Simulation summary

Calculations on HgAl2S4 (space group Fd-3m) with r2SCAN meta-GGA yield a total magnetic moment per atom of 0.0 μB/atom.
With r2SCAN meta-GGA, we obtain for Sr$_2$Mn$_2$FeCuP$_4$ (space group Pccm, #49) a crystallographic density D$_x$ of 4.65 g/cm3, a formation energy ΔE$_{cp}$ relative to the most competing phases of -3 meV per atom, a cohesive energy of 4.09 eV per atom and an electronic density of states at the Fermi level N(E$_F$) of 0.02 per eV per atom.
Calculations on SbBr$_3$ (space group P6$_3$, #173) with r2SCAN+D3 yield a CBM effective mass of 0.86 m₀.
With PET-MAD-S 1.6+D3(BJ) (machine-learned potential), we obtain for a sheet of 2H ε-GaSe (N = 2 layers) an energy of cleavage of 0.3 J m-2.
Calculations on K2LuYO4 (space group P2/m) with DFT-LDA yield a crystallographic density D$_x$ of 5.71 g/cm3.
Calculations on NaVWO6 (space group Ima2) with r2SCAN meta-GGA yield a total magnetic moment per atom of 0.0 μB/atom.
Calculations on YHg (space group Pm$\bar{3}$m, #221) with PET-OMAD-S (machine-learned potential) yield a K$_0$ of 67 GPa.
Calculations on Ba2MgWS6 (space group Fm-3m) with PET-MAD-S 1.6 (machine-learned potential) yield a lowest zone-center optical phonon frequency (negative if imaginary) of -52.80 cm-1.
With r2SCAN with independent particles and G0W0's gap, we obtain for Sr(PF$_6$)Cl (space group P4/nmm, #129) (gap: G0W0, wavelength: 157, thickness: 500) a polarization anisotropy of the absorption onset of 0.57 eV, an α(157 nm) of 0.00 per μm, an IPA optical dielectric constant of 2.08 and an Abbe number of 120.7.
Calculations on KGeI$_3$ (space group Pna2$_1$, #33) with r2SCAN+rVV10 yield a total magnetic moment per atom of 0.0 μB/atom.
With GGA-PBEsol, we obtain for Th3RuPt2Al3 (space group P-62m) a direction-averaged CLTE (PBEsol, full QHA, T = 300 K) of 9.9 ppm/°C and a fraction of the positive thermal expansion canceled by negative-Grüneisen modes at room temperature (PBEsol) of 0.0 %.
Calculations on a sheet of Sn3Se2S4 (space group P-1) (2 layers) with MACE-MPA-0+D3(BJ) (machine-learned potential) yield an energy of cleavage of 0.4 J m-2.
Calculations on half-Heusler TiNiSi (+2.4% uniaxial deformation along [001]) with GGA-PBEsol yield a hole effective mass m$_h$* harmonically averaged over directions of 1.083 m₀, a strain energy of 5.204 meV per atom and a stress along the uniaxial loading direction (positive for tension) of 5.075 GPa.
With r2SCAN+rVV10, we obtain for ScGaN$_2$ (space group P3m1, #156) a hole effective mass in the heaviest direction of 1.54 m₀, an energy separation between the highest and second-highest valence bands at the VBM k-point of 0.00 eV, a minimum energy separation to the next conduction band for states near the CBM of 1.63 eV, a smallest energy separation to the next band among states near the valence band maximum of 0.00 eV and a limited density-of-states mass m$_{de}$ for electrons of 2.00 m₀.
Calculations on FeOCl-type ScOCl with HSE06 hybrid DFT yield an average volume per atom of 21 Å^3/atom.
With GGA-PBEsol, we obtain for Na2O (space group Fm-3m) an average volume per atom of 14 Å^3/atom. As measured, Na2O (Fm-3m) has a volume of 14.25 Å³/atom (diffraction).
Calculations on Na$_2$FeTeO$_6$ (space group P1, #1) with r2SCAN+U (remark: the magnetic order is undecided) yield a maximum local magnetic moment of 3.41 μB, a saturation magnetic polarisation J$_s$ of 0.38 T and a ferromagnetic stabilization energy relative to the lowest competing magnetic order of 0.0 meV per magnetic atom.
Calculations on GaSb (-1% isotropic strain within the (110) plane) with mBJ yield a calculated VBM–CBM gap of 0.9 eV. When unstrained GaSb (F-43m) is measured, the band gap is 0.8 eV (80 K, optical absorption edge).
Calculations on SrSn (space group Cmcm, #63) with LAK (remark: doubtful) yield a Fermi velocity averaged over the Fermi surface of 3.645 10⁵ m/s.
With GGA-PBEsol, we obtain for TiSiC$_2$ (space group P$\bar{4}$m2, #115) (fixed GeSiC$_2$ cell) (remark: without LO-TO splitting) a highest Γ-point phonon frequency of 793 cm-1.
Calculations on Cs$_3$Ge$_3$BrCl$_8$ (space group Pmn2$_1$, #31) with r2SCAN+rVV10 yield a crystallographic density D$_x$ of 3.48 g/cm3, a formation energy ΔE$_{cp}$ relative to the most competing phases of 2 meV per atom and a cohesive energy of 3.32 eV per atom.
With HSE06@PBE, we obtain for MgTe (space group P6$_3$mc, #186) (+3% uniaxial deformation along [11$\bar{2}$0]) a calculated direct band gap of 3.146 eV. In the lab, unstrained MgTe (F-43m) shows a band gap of 3.5 eV (quoted in the Experimental column of Table 1).
With r2SCAN+rVV10, we obtain for a sheet of GeO (space group P4/nmm, #129) (N = 3 layers) an energy of cleavage of 0.7 J m-2.
Calculations on K$_2$MnSnP (space group P$\bar{4}$2m, #111) with r2SCAN meta-GGA yield a crystallographic density D$_x$ of 3.29 g/cm3, a formation energy ΔE$_{cp}$ relative to the most competing phases of 107 meV per atom and a cohesive energy of 2.78 eV per atom.
Calculations on VO (space group R3m, #160) with r2SCAN+U yield a crystallographic density D$_x$ of 5.45 g/cm3 and a formation energy ΔE$_{cp}$ relative to the most competing phases of 77 meV per atom. When VO (Fm-3m) is measured, the density is 5.758 g/cm³.
With r2SCAN, of the electrons alone, at long wavelengths, we obtain for Cs$_2$PoSeS (space group Imm2, #44) an index of refraction of 2.441 and a double refraction of 1.049.
Calculations on KTl(CN)$_4$ (space group Cmmm, #65) with r2SCAN meta-GGA (remark: without LO-TO splitting) yield a highest Γ-point phonon frequency of 2282 cm-1.
Calculations on CsNiPdF$_5$ (space group Imma, #74) with r2SCAN+rVV10 yield a total magnetic moment per atom of 0.0 μB/atom.
With HSE06 hybrid DFT, we obtain for LiI (space group Im$\bar{3}$, #204) an average volume per atom of 89 Å^3/atom. Experiment gives LiI (Fm-3m) a volume of 27.00 Å³/atom (diffraction).
With GW (G0W0@PBEsol), we obtain for InAlPAs (space group P3m1, #156) a calculated VBM–CBM gap of 1.9 eV.
Calculations on double perovskite Sr$_2$ZnTeO$_6$ (space group I4/m, #87) with r2SCAN meta-GGA yield a crystallographic density D$_x$ of 6.14 g/cm3 and a cohesive energy of 4.67 eV per atom.
With r2SCAN meta-GGA, we obtain for hexagonal close-packed Lu a lowest zone-center optical phonon frequency (negative if imaginary) of 68.81 cm-1, an ab-plane electron-phonon resistivity at room temperature of 72.81 uOhm cm, a c-axis electron-phonon resistivity at room temperature of 31.73 uOhm cm, a dimensionless electron–phonon coupling λ$_{el}$-ph of 0.655 and an electron mean free path at room temperature of 2.301 nm. In the lab, it shows a resistivity of 76.6 μΩ cm (in the basal plane, 295 K, handbook value), a resistivity of 34.7 μΩ cm (single crystal, along c, 298 K) and an electron–phonon coupling constant of 0.31.